DFT results

Crystal; Space group; experimental value; Theory; Remark; Result
La2RuPt3Al4; P-4m2; -; DFT-r2SCAN; -; "NN Pt–Al separation 2.49 angstrom; NN Ru–Al separation 2.49 angstrom; NN La–Ru separation 3.27 angstrom"
1T-tin diselenide; P3̄m1; smallest direct gap = 1.62 eV (optical measurement), band gap = 1.0 eV (1T layered hexagonal (trigonal), optical absorption), density = 6.01 g/cm³ (trigonal); HSE06+D3; -; "calculated minimum direct band gap 1.84 eV; calculated band gap in the presence of spin-orbit coupling 1.08 eV; ρ 6.21 g/cm^3; E_hull (compound itself excluded from the hull) -63 meV atom⁻¹"
Au₃TaSSe₃; R3m; -; DFT-PBEsol; doubtful; "mean clamped-ion dielectric constant 8.381; average lattice thermal conductivity at 300 K 1.585 W/m-K; in-plane (⊥ c) lattice thermal conductivity at 300 K 1.505 W/m-K; c-axis κ_lat at 300 K 1.746 W/m-K; mean κ_lat of the monoisotopic crystal at T = 300 K 1.586 W/m-K; polarization-averaged long-wavelength refractive index 2.895"
NaGa₂PaCl₈; P2/m; -; r²SCAN+rVV10; -; "mh* (13° from c) 3.2 m0; hole eff. mass (13° from bc-plane normal) 3.9 m0; effective hole mass parallel to b 7.1 m0"